- CdI2-type platinum dioxide, two-dimensional structure, 1-layer slab: r2SCAN+D3(BJ) cleavage energy E_cl 0.46 J/m^2
- rocksalt potassium fluoride, gap: G0W0: the Bethe-Salpeter equation (on r2SCAN's bands, from G0W0's gap) calculated excitation energy of the lowest bright exciton (using the G0W0 quasiparticle gap) 8.85 eV
- calcium titanate (space group R3c, no. 161): DFT-r2SCAN crystal density 3.98 g/cm3, energy above the convex hull of competing phases 10 meV per atom, energy of cohesion 6.50 eV/atom; vs experimental value: CaTiO3 (perovskite, Pnma): density 3.98 g/cm³
- HfBe2N2 (space group P63/mmc, no. 194): time-dependent LDA main EELS peak energy (TDDFT) 23.4 eV
- half-Heusler TiNiSn (space group F-43m): DFT-PBEsol lowest q = 0 optical phonon frequency ν_opt (minus sign if imaginary) 225.7 cm-1, orientation-averaged phonon thermal conductivity at room temperature 17.01 W m-1 K-1, average κ_L at room temperature (isotopically pure) 17.90 W m-1 K-1; vs experimental value: thermal conductivity 9.3 W/(m K) (300 K)
- RbLaSe2 (space group R-3m): r2SCAN+rVV10 crystal density 4.72 g/cm3, energy above the convex hull of competing phases -142 meV per atom, energy of cohesion 4.70 eV/atom
- NbNaBr2Cl6 (space group P-1, no. 2): optB86b-vdW crystal density 2.84 g/cm3, energy above the convex hull of competing phases 47 meV per atom
- V3CrLiO5 (space group P21/m, no. 11): r2SCAN+U E_f -2.21 eV/atom
- LaTiN2F (space group Cc): r2SCANh calculated band gap E_g 2.49 eV
- Na3Mn4Pd8O24 (space group C2/m): r2SCAN+U crystal density 4.78 g/cm3, energy above the convex hull of competing phases 53 meV per atom
- CrCoNi3B5 (space group Amm2): DFT-r2SCAN incompressibility 290 GPa
- KLaSiS4 (space group P21/m): DFT-r2SCAN crystal density 3.04 g/cm3, energy above the convex hull of competing phases -47 meV per atom, energy of cohesion 4.74 eV/atom; vs experimental value: KLaSiS4 (monoclinic): density 3.127 g/cm³ (single crystal, from X-ray cell)
- Ba2H2Te (space group P-3m1): r2SCAN+rVV10 magnetic moment per atom 0.00 Bohr magnetons per atom
- PaYSrBaO6 (space group R3, no. 146): DFT-r2SCAN magnetic moment per atom 0.00 Bohr magnetons per atom
- Tc2NiO8 (space group C2/c, no. 15): DFT-r2SCAN mean atomic volume 14.2 A^3/atom
- γ-MoC (space group P-6m2): DFT-PBEsol density of electronic states g(E) within roughly 0.2 eV on either side of the Fermi level 0.210 states/eV per atom, mean Fermi speed 5.706 10⁵ m/s, Drude ħω_p (rms average over x, y and z) 4.289 eV, in-plane Drude plasma frequency 4.445 eV, ħω_p,c 3.959 eV, ⟨ρλ⟩ (orientational average) 16.12 10⁻¹⁶ Ω m²
- Zn2HgS3 (space group Cmc21, no. 36): r2SCAN+rVV10 magnetic moment per atom 0.00 Bohr magnetons per atom
- GaMg6LiO8 (space group P4/mmm, no. 123): DFT-HSE06 E_f -2.58 eV/atom
- gamma-CuTi: BLYP+SOC calculated band gap E_g 0.00 eV
- V2Cr3Li3S8 (space group P-3m1, no. 164): r2SCAN+rVV10 maximum local magnetic moment 2.72 μ_B, μ_0M_s 0.43 T, E(lowest non-FM order) − E(FM) -107 meV per magnetic atom
- NaTl-type lithium aluminide: PBE+D4 E_f -0.15 eV/atom; vs experimental value: formation enthalpy -0.249 eV/atom (298 K)
- Ag3CsSe2 (space group C2/m, no. 12): DD-r2SCANH with spin-orbit coupling calculated band gap E_g 1.20 eV
- Ru2Nb4CN (space group P-3m1, no. 164): DFT-r2SCAN incompressibility 255 GPa
- Al9Cu3Ni4 (space group Pm-3m, no. 221): DFT-r2SCAN crystal density 5.52 g/cm3, energy of cohesion 4.29 eV/atom, density of states at the Fermi level 0.20 per eV per atom
- aluminium phosphate (space group Cmcm, no. 63), compare: structure: DFT (LDA) LDA equilibrium volume 9.40 A^3/atom, LDA formation energy -2.950 eV/atom; vs experimental value: AlPO4 (P3121): volume 12.89 Å³/atom (diffraction); AlPO4 (phase not stated): formation enthalpy -1733.8 kJ/mol (single crystal, 298 K)
- marcasite-type osmium diphosphide, under uniaxial strain of +1% in the [100] direction: DFT-PBEsol (remark: doubtful) static k value 30.2
- CrUC2 (space group Pnma, no. 62): DFT-r2SCAN (remark: the crystal is unstable) energy release (−ΔE) for reaction with water ice 3.06 eV per molecule
- RhLi2As (space group F-43m, no. 216): DFT-r2SCAN total solar absorptance of a smooth, flat surface 33 %, quasi-static Q_LSPR (−ε_1/ε_2) at 633 nm 0.30, optical reflectance for 633 nm light 46 %, T_vis (daylight, 10 nm thick film) 41 %, absolute reflectance anisotropy between polarizations at 633 nm 0 points, imaginary part of the interband dielectric function averaged over 800–2500 nm 13.6
- MnCe2N3 (space group Immm, no. 71): DFT-r2SCAN magnetic moment per atom 0.00 Bohr magnetons per atom
- beryllium carbide (space group Fm-3m, no. 225), under biaxial strain of +3% in the (001) plane, other dimensions fixed: DFT-PBEsol average nearest-neighbor distance 1.906 Å, minimum first-shell distance around Be 1.906 Å, distance from Be to its farthest first-shell neighbor 1.906 Å
- LuTcO5 (space group I-4): DFT-HSE06 calculated smallest direct band-gap energy E_g,dir 0.54 eV
- wurtzite zinc oxide (space group P63mc, no. 186), (0001) in-plane biaxial strain of +2.4%: PET-MAD-S 1.6 (machine-learned potential) strain energy E_s 9.157 meV per atom, half-trace of the in-plane stress tensor (compression negative) 5.068 GPa